Calculated properties

Within r²SCAN, monoclinic AgBi2NaO4 (space group C2) is found to have a volumetric mass density of 8.07 g cm⁻³, an energy above the convex hull of competing phases of 62 meV/atom and an E_coh of 3.61 eV atom⁻¹.
trigonal PdSe3Te5 (space group P3m1) was studied in r2SCAN+rVV10, where its hyperbolic window width ΔE equals 0.00 eV, its chroma C* equals 1, its L* colour parameter equals 86, its CIELAB red–green component equals 0.00, its b* equals -1 and its flat-surface solar absorptance equals 33 %.
Within rev-vdW-DF2, trigonal GaInSe2 (space group P3m1) (-1.5% uniaxial strain parallel to [11-20]) is found to have a harmonic average of the effective mass of holes over crystal directions of 0.130 m_e, an E(ε) − E(0) of 1.326 meV/atom and a stress along the uniaxial loading direction (positive for tension) of -1.007 GPa.
When AgBr (bromyrite, Fm-3m) at ambient pressure is measured, the density is 6.473 g/cm³ (298 K). When AgBr (sodium chloride structure, Fm-3m) at ambient pressure is measured, a = 5.77 Å (298 K). Within PBEsol, B1 AgBr (under an applied pressure of 2 GPa) is found to have a cell length a of 5.609 Å, a volumetric mass density of 7.069 g cm⁻³, a mean nearest-neighbour (NN) spacing of 2.804 Å, a shortest Br–neighbor distance in the first coordination shell of 2.804 Å, a first-shell Br bond distance (max.) of 2.804 Å and a ΔV/V of -3.361 %.
Within the Bethe-Salpeter equation (on r2SCAN's bands), rhombohedral BrCs5I4 (space group R-3m) (gap: HSE06) is found to have a S1 exciton binding energy (BSE) of 0.632 eV, an energy of the first bright exciton relative to the lowest singlet exciton of 0.000 meV, a total oscillator strength density of the lowest-lying bright exciton of 3.16 per nm³ and an oscillator strength of the first bright exciton along its strongest polarization direction of 4.7 per nm³.
Within PBEsol, CdCuP (space group P63/mmc) is found to have a lowest zone-center optical phonon frequency (negative if imaginary) of -48.77 1/cm.
Measurements on BePd (Pm-3m) find a volume of 11.13 Å³/atom (diffraction). B2 BePd (space group Pm-3m) was studied in PBEsol, where its V/N equals 11.0 A^3/atom.
Within r²SCAN, Pb2MgReO6 (space group Fm-3m) is found to have a formation enthalpy of -1.80 eV atom⁻¹.
Within r²SCAN, orthorhombic BeF4Na2 (space group Fddd) is found to have a high-frequency dielectric constant of 1.78, a frequency of the lowest-lying optical mode of 82 1/cm, a wavenumber of the highest vibrational mode at the Brillouin zone center with TO–LO splitting of 924 1/cm and a dielectric factor 1/ε∞ − 1/ε0 in the Fröhlich coupling of 0.348.
Within HSE06, Cs3(OH)3·2H2O (space group Pm) is found to have a computed minimum direct band gap of 5.69 eV.
Experiment gives BaFeO3 (perovskite type) a density of 6.303 g/cm³ (X-ray cell volume). Within PBE+U, rhombohedral BaFeO3 (space group R3m) is found to have a volumetric mass density of 5.92 g cm⁻³.
Measurements on F6HfK2 (C2/c) find a density of 4.76 g/cm³. Within r²SCAN, trigonal F6HfK2 (space group P-3m1) is found to have a volumetric mass density of 4.38 g cm⁻³, an energy above the convex hull of competing phases of 25 meV/atom and an E_coh of 5.17 eV atom⁻¹.
orthorhombic CoKMn2O6 (space group Cmcm) was studied in r2SCAN+U, where its volumetric mass density equals 3.77 g cm⁻³.
B2 ScCu (space group Pm-3m) (on the lattice of ScPt) was studied in PBEsol (remark: doubtful), where its average Fermi velocity equals 4.842 10⁵ m/s.
Within r2SCAN+rVV10, monoclinic Sb2Se5Sn2 (space group C2/m) is found to have a volumetric mass density of 5.80 g cm⁻³, an E_coh of 3.22 eV atom⁻¹ and a density of states at the Fermi level of 0.05 per eV per atom.
Within PBE, NiPdAl2 (space group Fm-3m) is found to have a computed energy gap of 0.00 eV.
Experiment gives AgInTe2 (I-42d) a band gap of 0.95 eV (chalcopyrite). Within LAK, AgInTe2 (space group I-42d) is found to have a computed energy gap of 0.79 eV.
When TaH (phase not stated) is measured, the density is 15.1 g/cm³ (given as specific gravity). TaH (space group I-4m2) was studied in r²SCAN, where its volumetric mass density equals 14.78 g cm⁻³, its E_coh equals 5.34 eV atom⁻¹ and its density of states at the Fermi level equals 0.195 per eV per atom.
Within a fit to the RPA's screening (on r2SCAN's bands), Pb2ZnTeO6 (space group R-3) is found to have an inverse screening radius of 1.41 Å⁻¹.
trigonal CNbTa (space group P3m1) was studied in PBEsol, where its lowest zone-center optical phonon frequency (negative if imaginary) equals 149.0 1/cm, its phonon-induced electrical resistivity parallel to the basal plane at 300 K equals 22.55 uOhm cm, its phonon-induced electrical resistivity in the c direction at 300 K equals 18.68 uOhm cm, its electron-phonon coupling strength λ equals 0.175 and its electronic mean free path ℓ at 300 K equals 14.81 nm.
tetragonal Al5CuMoW (space group P4/mmm) was studied in r²SCAN, where its mean density of states in a window of roughly ±0.2 eV centred on EF equals 0.094 states/eV per atom, its VRH shear modulus G equals 115.0 GPa, its Young's modulus E in the Hill approximation equals 279.4 GPa, its stiffness matrix element C11 equals 274.3 GPa, its stiffness matrix element C12 equals 145.0 GPa and its stiffness matrix element C13 equals 74.93 GPa.
Experiment gives Fe0.5Ni0.5 (alloy, Fm-3m) a saturation moment per atom of 1.65 μB (magnetisation). FeNi (space group R-3m) was studied in LDA (VWN), where its magnetic moment per atom equals 1.58 μ_B/atom.
hexagonal Ge6V6Y (space group P6/mmm) was studied in r²SCAN, where its V/N equals 15.3 A^3/atom.
zinc-blende CSi (+1% uniaxial strain parallel to [110]) was studied in PBEsol, where its lowest zone-center optical phonon frequency (negative if imaginary) equals 776.8 1/cm.